With r2SCAN+rVV10, we obtain for KNa5I6 (#12) a volume of 34.4 Å³ per atom.

Calculations on V2O5 (Pnma) with r2SCAN+rVV10 yield a bulk modulus of 53 GPa. When V2O5 (Pmmn) is measured, the bulk modulus is 50 GPa.

With DD-RSH-CAM, we obtain for a substitutional Cl impurity at the O site (Cl_O) in breyite (CaSiO3) (Wyckoff position 2i (0.41, 0.38, 0.41)) a transition level above valence band (+1/-1) of 6.39 eV and a transition level below conduction band (+1/-1) of 2.48 eV.

Calculations on CrGeSTe (#166) with DFT (r2SCAN) (remark: doubtful: it relaxed to a cell whose proportions differ from the given one's by over 8%) yield a net magnetic moment of 1.00 μB per atom.

With DFT (r2SCAN), we obtain for ordered Hf0.5Ti1.5Zn (#123) a formation energy of -0.13 eV per atom.

Calculations on CuAgAl2C2O2Cl8 (#1) (-1.5% [010] uniaxial strain) with rVV10 yield a lowest optical phonon at the zone centre (negative if imaginary) of 27.30 cm⁻¹.

With DFT (r2SCAN), we obtain for Mn5Rh6Ge (#71) a mean Bader basin volume (Mn) of 10.4 Å³, a mean Bader basin volume (Rh) of 17.1 Å³ and a mean Bader basin volume (Ge) of 12.5 Å³.

Calculations on RbInO2 (#166) with DFT (r2SCAN) yield an electron mass (in the ab plane) of 0.29 m_e and an electron mass (along c) of 0.37 m_e.

Calculations on a (100)-oriented surface of Mg2VRh5B2 (#127) (terminated by B over Rh and, on the other side, terminated by Mg over Rh) with DFT (r2SCAN) yield a mean surface energy of 2.15 J/m² and a mean tensile surface stress averaged over directions of 0.6 N/m.

Calculations on the Ge(110)/Pd5B2 interface with r2SCAN with HSE06 band edges (remark: this method failed its lab check) yield an electron barrier of 0.63 eV and a hole barrier of 0.03 eV.

Calculations on the GaN(0001)/AuCu interface with r2SCAN with HSE06 band edges (remark: this method failed its lab check) yield an electron barrier of 1.05 eV and a hole barrier of 2.10 eV.

With TASK, we obtain for Zr2Se3Te (C2/m) (+1.5% uniaxial strain along [010]) a computed smallest direct gap of 0.770 eV.

Calculations on La2CuRuO6 (#12) with DFT (r2SCAN) yield a nearest neighbours (Ru–O) of 1.98 Å, a nearest neighbours (Cu–O) of 2.02 Å and a nearest neighbours (La–O) of 2.33 Å.

With DFT (r2SCAN), we obtain for CaZnBr2 (#166) (remark: doubtful: two programs disagree under PBEsol) a lattice constant c of 29.16 Å.

With r2SCAN+SOC, we obtain for Sr2Cu2ZnO2Se2 (#139) (remark: The undoped crystal's own electrons and holes change the coefficient by 10 μV/K or more up to 10¹⁸ per cm³ at 900 K, and the second set's often at heavier doping and lower temperature too. Those values hang on the gap, and on giving electrons and holes the same relaxation time. r2SCAN usually makes a gap too narrow. HSE06 gives these bands a gap of 1.86 eV) a undoped Seebeck coefficient (a, 600 K) of -553 μV/K, a undoped Seebeck coefficient (a, 900 K) of -354 μV/K, a undoped Seebeck coefficient (c, 600 K) of -968 μV/K and a undoped Seebeck coefficient (c, 900 K) of -659 μV/K.

With optB88-vdW, we obtain for wurtzite CuH a volume of 8.2 Å³ per atom. Measurements on it find a volume of 8.36 Å³/atom (diffraction).

Calculations on the (100) surface of Rb2CrO4 (Pnma) (ending in Rb over O, from the bulk band edges) with hybrid DFT (HSE06) yield a surface ionization energy of 6.58 eV.

With DFT (r2SCAN), we obtain for KWSbO6 (Ima2) an electron density of states mass of 1.9 m_e, an effective density of conduction states at 300 K of 6.6e+19 per cm³, a distance to the next conduction band of 0.77 eV, a hole mass of 3.3 m_e, a hole density of states mass of 5.2 m_e and an effective density of valence states at 300 K of 3e+20 per cm³.

With DFT (PBEsol), we obtain for MgHg5Se4Te2 (#156) a formation energy of -0.32 eV per atom.

With r2SCAN shifted to the HSE06 gap, we obtain for Rb2ReF6 (P-3m1) a refractive index at long wavelengths of 1.53, an electronic permittivity of 2.34, a refractive index at 589 nm of 1.54, a birefringence at long wavelengths of 0.022, a birefringence at 589 nm of 0.023 and a Abbe number of 74.

Calculations on FeCoNi2 (#123) ((001) plane strained biaxially by -1%) with DFT (PBEsol) yield a lowest optical phonon at the zone centre (negative if imaginary) of 201.4 cm⁻¹.

Calculations on the Ge–C complex (Ge_In–C_O) in bixbyite In2O3 with PBE0 (remark: the host may rearrange around C_O–Ge_In(+7); C_O–Ge_In(+7) may not be converged; the host may rearrange around C_O–Ge_In(+5); C_O–Ge_In(+5) may not be converged) yield a transition level above valence band (+7/+5) of 1.24 eV.

Calculations on Ca2YRuO6 (P21/c) with DFT (r2SCAN) yield an elastic constant (C44) of 75.5 GPa, an elastic constant (C55) of 58.7 GPa, an elastic constant (C66) of 93.8 GPa, an elastic constant (C15) of -2.4 GPa, an elastic constant (C25) of 13.2 GPa and an elastic constant (C35) of -11.8 GPa.

Calculations on Hf2Zr3N4 (C2/m) (spin-orbit: if heavy) with Eliashberg theory (on r2SCAN's linear response, with PBEsol's spin-orbit correction) yield a superconducting temperature by isotropic Eliashberg theory of 7.6 K, a superconducting temperature by anisotropic Eliashberg theory in r2SCAN, with any correction for spin-orbit coupling of 9.0 K, an electron-phonon coupling λ of 0.74, a logarithmic mean energy of the phonons that couple in r2SCAN, with any correction for spin-orbit coupling of 24.5 meV, a Sommerfeld coefficient γ in r2SCAN, with any correction for spin-orbit coupling of 15.94 mJ/(mol K²) and a London penetration depth without defects in r2SCAN, with any correction for spin-orbit coupling of 62 nm.